We ran DFT (r2SCAN) on La$_{3}$O$_{13}$PaTh$_{3}$ [R$\bar{3}$, rhombohedral] and found that its formation energy is -3.99 eV/atom. When AlGaSSeTe [P1, triclinic] (P1 site ordering, fraction of unlike pairs = 36%) is calculated with DFT (PBEsol), the formation energy is -0.60 eV/atom. We ran DFT (r2SCAN) on Cu$_{4}$MgScZn$_{2}$ [P4/mmm, tetragonal] and found that its formation energy is -0.16 eV/atom. We ran DFT (r2SCAN) on Pm3Au5 [P-62m] and found that its formation energy is -0.86 eV/atom. When MgLaPt [P4/nmm] is calculated with MACE-MPA-0 (machine-learned potential), the formation energy is -0.88 eV/atom. We ran hybrid DFT (HSE06) on Sr2Au3Ga [Pmm2] and found that its formation energy is -0.67 eV/atom. We ran DFT (r2SCAN) on Zr2CrPt [P4/mmm] and found that its formation energy is -0.45 eV/atom. We ran PET-OMATPES (a learned potential that was trained on r²SCAN), at its own relaxed structure and not DFT's on AlB2-type niobium diboride and found that its formation energy is -0.71 eV/atom. As measured, NbB2 (P6/mmm) has a formation enthalpy of -181 kJ/mol (298 K, direct synthesis calorimetry). When Sc2Pd2Ge [C2/c] is calculated with DFT (r2SCAN), the formation energy is -0.91 eV/atom. When CuV3O8 [P-1] is calculated with DFT (r2SCAN), the formation energy is -2.23 eV/atom. We ran DFT (r2SCAN) on Au$_{9}$N$_{16}$Ti$_{24}$ [Cm, monoclinic] and found that its formation energy is -1.41 eV/atom. We ran BEEF-vdW, with its ensemble's spread on SbF$_{3}$ (antimony(III) fluoride) [Ama2, orthorhombic] and found that its formation energy is -2.45 eV/atom. Experiment gives it a formation enthalpy of -907 kJ/mol. When CuPd$_{6}$Sn$_{2}$ [P4$_{2}$/mnm, tetragonal] is calculated with DFT (r2SCAN), the formation energy is -0.44 eV/atom. When FeP3O9 [Cc] is calculated with r²SCAN+U, the formation energy is -2.30 eV/atom. When HfMgO$_{6}$Sc$_{2}$ [R3, rhombohedral] is calculated with DFT (LDA) (remark: doubtful: it includes the strain energy of another functional's geometry), the formation energy is -3.75 eV/atom. We ran DFT (r2SCAN) on BC$_{14}$NSi$_{16}$ [P$\bar{4}$2m, tetragonal] and found that its formation energy is -0.31 eV/atom.